DFT results

orthorhombic In₂WO₆ in No. 60; r2SCAN meta-GGA; calculated band gap: 2.99 eV
tetragonal TiNb₄Cu in No. 129; r²SCAN with the coupling to phonons; linear specific heat coefficient at the r2SCAN level: 36.87 mJ/(mol K²)
tetragonal TlAlTe₂ in No. 140; r²SCAN+rVV10; total magnetic moment per atom: 0.00 μB per atom
gamma-molybdenum monocarbide in No. 187; DFT (PBEsol); volume: 10.2 Å³/atom
HfVNb2N4 in P-6m2; DFT (PBEsol); bulk resistivity at room temperature: 29.9 uOhm cm
monoclinic NiFe₅O₈ in No. 8; r²SCAN+U; density ρ: 5.09 g/cm3; energy above the convex hull of competing phases: 68 meV atom⁻¹
monoclinic BaSi₆ in No. 12; r²SCAN+rVV10; enthalpy of formation: -0.13 eV per atom
TiFe5 in F-43m; DFT (PBE); volume: 12.4 Å³/atom
cubic Ni₃O₄ in No. 227; r²SCAN+U; largest atom-resolved magnetic moment: 1.85 μ_B; magnetic polarization J: 0.00 T; unsigned degree of spin polarisation at E_F: 100 %
monoclinic Co₂SeS₃ in No. 4, transition: Curie; PBE linear response; Weiss temperature from linear-response exchange parameters: 431 K; energy width of the spin-wave dispersion from a linear-response (LR) calculation: 327 meV
hexagonal BaAlGa in No. 187; DFT (PBEsol); bulk resistivity at room temperature: 114.7 uOhm cm
orthorhombic K₂Be₂TeS₄ in No. 66; r²SCAN+rVV10; min ω_opt(Γ): 34 cm-1; highest Γ-point phonon frequency including LO–TO splitting: 598 cm-1
moncheite (platinum ditelluride), (101̄0) slab, 14.0 Å thin film; PET-MAD-S 1.6 (machine-learned potential); surface energy σ: 0.61 J/m²
CsCuMgSe2 in I-4m2; DFT (PBE); volume: 27.1 Å³/atom
orthorhombic Cs₂VAs₂ in No. 72, element: V; PBEsol+U+V (U and V by linear response); highest PBEsol+U+V on-site magnetic moment: 1.93 μ_B
trigonal CdZnSe₂ in No. 156; DFT (PBE); calculated E_g^dir: 0.642 eV; vs observed: CdZnSe2 (alloy, F-43m): band gap 2.1 eV (experimental value quoted from Adachi's 2009 compilation)